Calculated properties

Q: What does vdW-DF3-opt2 give for NbCu (P4/mmm)?
A: The volume is 14.7 Å³/atom.

Q: What does r²SCAN+rVV10 give for LiTlCe₂S₄ (Cmcm)?
A: The hole eff. mass (b direction) is 29 m_e.

Task: estimate the r2SCAN result for the Mössbauer signal from 119Sn nuclei in Y₂PdSn₂ (C2/m).
Answer: mean isomer shift δ with respect to CaSnO₃ or SnO₂ 1.75 mm/s

Task: estimate the r2SCAN result for CuAlTe2 (I-42d) (remark: a coarse k-mesh leaves it low).
Answer: dielectric constant ε(∞) 8.2

Q: What does HSE06 with spin–orbit coupling give for holes in Sn6SiO8 (F-43m)?
A: The maximum power factor per unit relaxation time (PF/τ) at 300 K is 27 ×10¹⁰ W/(m K² s), the maximum power factor per unit relaxation time (PF/τ) at 600 K is 41 ×10¹⁰ W/(m K² s) and the maximum power factor per unit relaxation time (PF/τ) at 900 K is 45 ×10¹⁰ W/(m K² s).

Task: estimate the r2SCAN result for Bi₂CdGeO₆ (Pbcn) (at 300 K).
Answer: phononic part of the thermal conductivity 0.97 W m⁻¹ K⁻¹, isotopically pure κph 0.98 W m⁻¹ K⁻¹, phonon thermal conductivity for a grain size of 100 nm 0.93 W m⁻¹ K⁻¹, thermal diffusivity α (lattice only) 0.44 mm²/s, ρc_v 2.23 MJ/(m³ K) and heat-capacity-weighted anharmonic linewidth (% of frequency) 6.2

Q: What does r2SCAN give for CaLa₂MgCo (P4/mmm)?
A: The electric field gradient (EFG) Vzz at calcium nuclei is -0.79 ×10²¹ V/m², the Ca-site field-gradient asymmetry parameter is 0.00, the absolute value of the nuclear quadrupole coupling constant of calcium is 0.781 MHz, the highest-frequency Ca NQR line is 0.167 MHz, the electric field gradient (EFG) Vzz at lanthanum nuclei is -6.09 ×10²¹ V/m² and the La-site field-gradient asymmetry parameter is 0.71.

Task: estimate the r2SCAN result for GaAlSb₂ (P4̄m2).
Answer: thermal expansion contribution to the band gap temperature coefficient at 300 K -0.01 meV/K, implicit (lattice dilation) part of the zero-point bandgap correction -8 meV and band gap shift at 300 K due to zero-point and thermal lattice expansion -6 meV

Task: estimate the r²SCAN with spin–orbit coupling result for Ag₂PdF₆ (P4₂/mnm) (remark: The undoped crystal's own electrons and holes change the coefficient by 10 μV/K or more up to 10¹⁸ per cm³ at 600 K and up to 10²⁰ at 900 K, and the second set's often at heavier doping and lower temperature too. Those values, of which some even have their sign reversed, hang on the gap, and on giving electrons and holes the same relaxation time. r2SCAN usually makes a gap too narrow; The holes are so heavy that they may hop rather than move in bands, which the calculation assumes).
Answer: undoped electrical conductivity over relaxation time at 600 K 0.0020 ×10¹⁸ per Ω m s and undoped electrical conductivity over relaxation time at 900 K 0.068 ×10¹⁸ per Ω m s

Q: What does HSE06 give for MgHfPtZn (F4̄3m)?
A: The calculated energy gap is 0.00 eV.

Q: What does r2SCAN give for thorium digermanide (ThGe₂) (Cmcm)?
A: The calculated energy gap including spin-orbit interaction is 0.00 eV.

Q: What does r²SCAN+D3(BJ) give for the neutral V_In defect (site 2 of 7) in In₇GaTe₃Se₅ (P3m1) (48-atom cell)?
A: The mean radial displacement of the defect's first coordination shell (positive outward) is -0.755 Å and the maximum host-atom displacement Δr_max is 1.943 Å.

Task: estimate the r²SCAN+rVV10 result for MgIrCl₆ (C2).
Answer: Fermi-level DOS projected onto Ir 5d orbitals (per eV per Ir atom) 2.60 and Fermi-level DOS projected onto Cl 3p orbitals (per eV per Cl atom) 0.37

Task: estimate the r²SCAN+rVV10 result for C₈H₈HoNO₉ (P1̄) (remark: 4f levels left out).
Answer: band gap pressure coefficient -12.8 meV/GPa, calculated change in band gap per unit volumetric strain 0.32 eV, calculated hydrostatic deformation potential of the lowest direct gap (dE/d ln V) 0.70 eV and bulk modulus −V(∂P/∂V) 25.3 GPa

Task: estimate the r2SCAN result for the Mössbauer signal from 121Sb nuclei in Na₃MnSb₂Se₆ (C2/m).
Answer: antimony isomer shift referenced to InSb -6.63 mm/s, e²qQ for Sb -0.28 mm/s, electric field gradient (EFG) Vzz at antimony nuclei 0.63 ×10²¹ V/m² and Sb-site field-gradient asymmetry parameter 0.25

Task: estimate the HSE06 result for Sm₂NiMnO₆ (P2₁/c) (remark: 4f levels left out).
Answer: calculated energy gap 2.94 eV
Experiment gives Sm2NiMnO6 (P21/c) a band gap of 1.2 eV (nanostructure, UV-visible).